Calculated properties

| Crystal | Space group | System | Method | Remark | Result | observed |
|---|---|---|---|---|---|---|
| LiGdOS | P4/nmm, no. 129 | - | r²SCAN | - | lithium electric field gradient (Vzz) -0.036 ×10²¹ V/m²; quadrupole asymmetry parameter for lithium 0.00; abs(CQ) for Li 0.035 MHz; maximum lithium nuclear quadrupole resonance (NQR) frequency 0.017 MHz; gadolinium electric field gradient (Vzz) 14.0 ×10²¹ V/m²; quadrupole asymmetry parameter for gadolinium 0.00 | - |
| Bi2Te3O10 | C2/c, no. 15 | - | DSH | - | calculated band-gap energy 4.95 eV | - |
| AgAlTeS | Cc | - | r2SCAN+rVV10 and r2SCAN | - | k²_max (thickness-shear mode) 3.6 %; highest e31,f under substrate clamping 0.30 C/m²; maximum energy harvesting figure of merit 1.2 GPa | - |
| Ti3Mo3Ru7 | R3m | Hf substituting for Mo (next to 4 Mo and 12 Ru), 1 in 12 | GGA-PBEsol | - | energy of substitution -1.93 eV | - |
| C18H16Cl2N4Pd | P-1, no. 2 | pressurized to 1 GPa | HSE06+D3 | - | V/N 9.9 A^3/atom | C18H16Cl2N4Pd (P-1) at ambient pressure: volume = 10.83 Å³/atom (293 K, diffraction) |
| ordered Sn0.5Si0.5O2 | Cmmm, no. 65 | pressurized to 15 GPa | PET-OMat-S+D3(BJ) (machine-learned potential) | - | mean κ_lat (T = 300 K) 36.80 W/m·K; average κL at 300 K (isotopically pure) 38.43 W/m·K | - |
| Gd5Sn3 | P63/mcm, no. 193 | - | r²SCAN | metallic, and in good metals electrons carry most of the heat | K/G 1.58; longitudinal wave velocity 3.72 km/s; transverse wave speed cT 2.18 km/s; average sound velocity 2.41 km/s; ΘD 232 K; theoretical minimum κL 0.47 W/m·K | - |
| Mo2Rh3Ag3 | Amm2, no. 38 | - | GGA-PBEsol | - | near-Fermi-level density of states (DOS, window half-width ≈ 0.2 eV) 0.898 states/eV per atom; GH 71.92 GPa; E_VRH 192.4 GPa; Poisson's ratio from the Hill-averaged bulk and shear moduli 0.338; polycrystalline P-wave velocity 5.070 km/s; transverse elastic wave velocity in the polycrystal 2.509 km/s | - |
| C13H12ClN3O3S | P-1, no. 2 | - | r2SCAN+rVV10 | - | C 2p PDOS per atom integrated over occupied states 2.7; normalized first moment of the occupied C 2p projected density of states about the VBM -4.99 eV; H 1s PDOS per atom integrated over occupied states 0.6; normalized first moment of the occupied H 1s projected density of states about the VBM -5.90 eV; O 2p PDOS per atom integrated over occupied states 4.7; normalized first moment of the occupied O 2p projected density of states about the VBM -3.60 eV | - |
| orthorhombic Ca2Si | Pnma, no. 62 | p-type carriers | r2SCAN with spin–orbit coupling | The undoped crystal's own electrons and holes change the coefficient by 10 μV/K or more up to 10¹⁸ per cm³ at 600 K and up to 10¹⁹ at 900 K, and the second set's often at heavier doping and lower temperature too. Those values, of which some even have their sign reversed, hang on the gap, and on giving electrons and holes the same relaxation time. r2SCAN usually makes a gap too narrow. HSE06 gives these bands a gap of 0.71 eV | largest ratio of power factor to scattering time at 300 K 5.3 ×10¹⁰ W/(m K² s); largest ratio of power factor to scattering time at 600 K 12 ×10¹⁰ W/(m K² s); largest ratio of power factor to scattering time at 900 K 18 ×10¹⁰ W/(m K² s) | - |
| La3Zn2Si2 | C2/m, no. 12 | - | r²SCAN | - | DOS at the Fermi level 0.65 per eV per atom | - |
| Cs2Pd3S4 | Fmmm | at 300 K | r2SCAN+rVV10 | - | lattice thermal conductivity along the a axis 4.4 W/m·K; lattice thermal conductivity along [010] 4.2 W/m·K; κL along c 0.68 W/m·K | - |
| SrPdAl2 | Cmcm, no. 63 | - | r²SCAN | - | C44 27.3 GPa; C55 58.0 GPa; C66 26.8 GPa | - |
| monoclinic HfO2 | P21/c, no. 14 | Sr–F defect pair (Sr_Hf–F_i) | r²SCAN | Sr_Hf–F_i(-1) can rearrange into a lower defect; the host may rearrange around Sr_Hf–F_i(-1); Sr_Hf–F_i can rearrange into a lower defect | (1-/3-) thermodynamic transition level above the valence band edge 1.40 eV | - |
| Cu3Au-type Zr3In | - | - | r²SCAN | - | ΔEf -0.30 eV atom⁻¹ | - |
| YMgGa2 | P4/mmm, no. 123 | - | r²SCAN | - | average Bader charge of Y 1.39 e; average Bader charge of Mg 1.42 e; average Bader charge of Ga -1.41 e | - |
| HgFeCl14 | C2, no. 5 | - | r2SCAN+rVV10 | - | energy offset ΔE to the next same-spin valence band 0.02 eV | - |
| Al2(HPO3)3·4H2O | P21 | - | r²SCAN | - | ΔEf -1.75 eV atom⁻¹ | - |
| Sr2MgSb2 | Cmc21, no. 36 | - | r2SCAN+rVV10 | - | shear elastic modulus 21.3 GPa; E-modulus 53.1 GPa; Poisson's ratio 0.25; mass per unit volume 4.36 g/cc; B 32.9 GPa; A^U 0.99 | - |
| HgIn4P4S | R3m, no. 160 | O on the P site (O_P), Wyckoff position 3a at (0, 0, 0.05), chemical potentials most favourable to the defect | r2SCAN+rVV10 with HSE06 band edges | - | midgap formation energy 1.84 eV | - |
| CuGaAlO4 | P4122 | - | r2SCAN and HSE06 | - | strongest infrared line wavenumber 643 cm-1; intensity of the strongest IR band 896 km/mol; IR intensity summed over all modes 4637 km/mol; largest ωLO among the polar modes 802 cm-1 | - |
| F-43m ZnS(110) on R-3c Ga2O3(01-12) | - | - | r2SCAN+rVV10 | - | ideal work of separation (W_sep) 0.544 J/m2; shortest distance across the interface 2.00 Å; interfacial dipole energy 0.606 eV | - |
| ReCoB | Pnma | - | r²SCAN | - | B0 374 GPa | - |
| MgSe | R3m, no. 160 | -0.8% [1-100] uniaxial strain | HSE12 | - | calculated direct band gap 3.989 eV | unstrained MgSe (zinc blende, F-43m): band gap = 4.05 eV (300 K) |